First-principles data

Formula, Space group, Case, expt., Method, Remark, Result
"MgBr2(0001) on an YOF(0001) substrate, lattice match 2", -, -, -, r2SCAN+rVV10, -, work of separation 0.203 J/m²; shortest distance across 3.06 Å; interface dipole -0.0303 eV
Fm-3m Cu(100) on I-42d ZnGeAs2(100), -, -, -, r2SCAN+rVV10, this method failed a lab check: work of separation, work of separation 1.84 J/m²
Mg2O3Zn, "Cmc2_1, No. 36", H interstitial, -, r2SCAN with HSE06 band edges, -, transition level above valence band (+1/-1) 3.80 eV; transition level below conduction band (+1/-1) 0.50 eV
B4Co3Fe, "Cmc2_1, No. 36", -, -, PBEsol, -, density 7.576 g/cm³; mean distance to the nearest neighbour 1.953 Å; lattice constant a 6.101 Å; lattice constant b 7.768 Å; lattice constant c 5.104 Å; mean distance from Fe to its 7 nearest neighbours 2.092 Å
PrInTe2, R-3m, -, -, Boltzmann equation in r2SCAN+rVV10, -, "share of the lattice thermal conductivity that is tunnelling between modes at 300 K by the Boltzmann equation in r2SCAN 7.00 %; mean width of the phonons, as a share of their frequency, at 300 K by the Boltzmann equation in r2SCAN 3.30 %"
vacancy-ordered double perovskite cesium tellurium iodide, -, lattice parameters and atomic positions from r2SCAN+rVV10, optical gap 1.59 eV (UV-vis reflectance), TASK, -, calculated band gap 1.9 eV
Sr2MgIrO6, Fm-3m, -, -, r2SCAN+SOC, -, magnetic anisotropy constant 5.71 MJ/m³; magnetic anisotropy energy 4.4 meV per magnetic atom
PPbRbS4, "Pnma, No. 62", -, "PPbRbS4 (P212121): volume 26.44 Å³/atom (153 K, diffraction)", r2SCAN+rVV10, -, volume 26 Å³ per atom
Lu2O5Se2Ti2, "I4/mmm, No. 139", -, -, r2SCAN, -, bulk modulus 64 GPa
NpO6Rb6, "R-3, No. 148", -, -, r2SCAN, -, net magnetic moment 0.1 μB per atom
AgCrTeO6, Cc, -, -, r2SCAN, -, elastic constant (C11) 272 GPa; elastic constant (C12) 117 GPa; elastic constant (C13) 56.0 GPa; elastic constant (C22) 242 GPa; elastic constant (C23) 48.9 GPa; elastic constant (C33) 111 GPa
Cu2ZnGeTe2S2, Fmm2, -, -, r2SCAN, -, mean phonon frequency (Cu) 121 cm-1; mean phonon frequency (Zn) 130 cm-1; mean phonon frequency (Ge) 183 cm-1; mean phonon frequency (Te) 122 cm-1; mean phonon frequency (S) 247 cm-1